Crystal; Symmetry; System; Theory; Remark; Result; experimental value
Cs2Se3; Cmc21, orthorhombic; -; DFT (PBE); -; formation energy from the elements -0.84 eV per atom; -
AgIrO2; R-3m, rhombohedral; -; r2SCAN, of the electrons alone, at long wavelengths; -; "Δn 0.190; optical refractive index 3.260"; -
TlMnIO6; P312, trigonal; -; DFT (r2SCAN); -; formation energy from the elements -0.98 eV per atom; -
NaCl-type SrSe; -; -; DFT (PBEsol); -; average volume per atom 29.9 A^3/atom; volume = 30.23 Å³/atom (diffraction)
CsCaBr3; Pnma, orthorhombic; -; DD-r2SCANH with spin-orbit coupling; -; theoretical E_gap 7.44 eV; -
LiAlSiS4; Pc, monoclinic; -; DD-r2SCANH; -; theoretical E_gap 5.40 eV; -
Mg2TiO4; Pnma, orthorhombic; -; hybrid DFT (HSE06); -; formation energy from the elements -2.95 eV per atom; Mg2TiO4 (Fd-3m): formation enthalpy = -2164 kJ/mol (298 K)
Tl2HgSnTe4; I-42m; -; r2SCAN with spin-orbit coupling; -; "VB-edge spin splitting Δv from r2SCAN 0.000 meV; αR (VBM, r2SCAN) 0.06 eV Å; r2SCAN share of the spin texture along one axis near the VBM 50 %; r²SCAN-calculated overall uniaxial share of spin polarisation at the valence band edge 50 %; r²SCAN spin-splitting energy ΔE at the CBM 3 meV"; -
hexagonal TaB2; -; -; DFT (PBE); -; average volume per atom 9.2 A^3/atom; volume = 8.81 Å³/atom (diffraction)
zinc-blende AgI; -; -; an optimally tuned hybrid (PBE-based, with a spin-orbit correction); -; theoretical Eg^dir − Eg (optimally tuned hybrid) 0.00 eV; -
CdZrO3; R3c, rhombohedral; -; r2SCAN+rVV10; -; net magnetization 0.00 μB per atom; -
PbFCl-type NdSF; -; -; DFT (r2SCAN); 4f moments left out; net magnetization 0.00 μB per atom; -
Rh4Al3Zn; Im-3m, cubic; -; DFT (PBEsol); -; theoretical E_gap 0.00 eV; -
PtS2; P-3m1, trigonal; sheet, 4-layer slab; PBE+D3(BJ); -; cleavage energy Ecl 0.62 J/m^2; -
(H3O)K3(HSO4)4; P1, triclinic; -; r2SCAN+rVV10; -; "ρ 2.39 g/cm³; E_compound − E_competing phases 11 meV per atom"; -
ScInAl2N4; P2/m, monoclinic; applied [001]–[010] shear of +1.2%; DFT (PBEsol); -; "total energy per atom referenced to zero strain 0.773 meV per atom; τ 2.043 GPa"; -
MoP; P-6m2, hexagonal; -; DFT (r2SCAN); -; average volume per atom 14.5 A^3/atom; volume = 14.35 Å³/atom (diffraction)
NbAlC; P4/nmm, tetragonal; -; DFT (PBEsol); -; formation energy from the elements -0.29 eV per atom; -
Na2Si(O2)3; P321, trigonal; -; hybrid DFT (HSE06); -; theoretical E_gap 4.35 eV; -
ZnSnP2; Pmn21, orthorhombic; -; HSE06@PBE; -; theoretical E_gap 1.27 eV; ZnSnP2 (I-42d): band gap = 1.66 eV
LiAl(CN2)2; C2/c, monoclinic; -; DFT (r2SCAN); -; formation energy from the elements -0.64 eV per atom; -
TaWMoN; P4/nmm; -; DFT (PBE); -; average volume per atom 13.4 A^3/atom; -
CsVO2F2; Amm2, orthorhombic; -; DFT (r2SCAN); -; formation energy from the elements -2.85 eV per atom; -
BaMnSbF; P4/nmm, tetragonal; -; r2SCAN+rVV10; -; average volume per atom 24.2 A^3/atom; -
griceite (LiF); -; -; PET-OMAD-S (machine-learned potential); -; average volume per atom 8.0 A^3/atom; volume = 8.17 Å³/atom (diffraction)
KMgSb; P4/nmm, tetragonal; -; PET-OMAD-S (machine-learned potential); -; "stiffness matrix element C44 11.44 GPa; maximum zone-centre vibrational frequency of the computational cell 263.4 cm^-1; Poisson's ratio from the Hill-averaged bulk and shear moduli 0.240; longitudinal wave velocity of the polycrystalline aggregate 3.583 km s⁻¹; transverse wave speed cT in a polycrystalline solid 2.097 km s⁻¹; Debye temperature from elastic constants 220.2 K"; -
HfZrNb2N4; Cmmm; -; PET-OMat-S (machine-learned potential); -; formation energy from the elements -1.37 eV per atom; -
BaThAlP3; Cmcm; -; r2SCAN+rVV10; -; theoretical E_gap 0.72 eV; -
chalcopyrite CuFeS2; -; -; DFT (r2SCAN); -; CBM effective mass 1.61 m0; -
rutile SnO2; P42/mnm, tetragonal; +1.5% equibiaxial strain in (001), other strain components zero; DFT (PBEsol); -; "mean nearest-neighbour distance 2.084 Å; shortest Sn nearest-neighbour distance 2.084 Å; maximum first-shell bond length around tin 2.104 Å"; -
C54-TiSi2; -; -1% equibiaxial strain in (001); BLYP; -; "DOS within ~0.2 eV of EF 0.393 states/eV per atom; total energy per atom referenced to zero strain 2.526 meV per atom; average in-plane normal stress (+ tensile, − compressive) -2.662 GPa"; -
MnFeO3(OH); C2/m, monoclinic; -; r2SCAN+rVV10; -; "G-modulus 124 GPa; Young's modulus (Y) 308 GPa"; -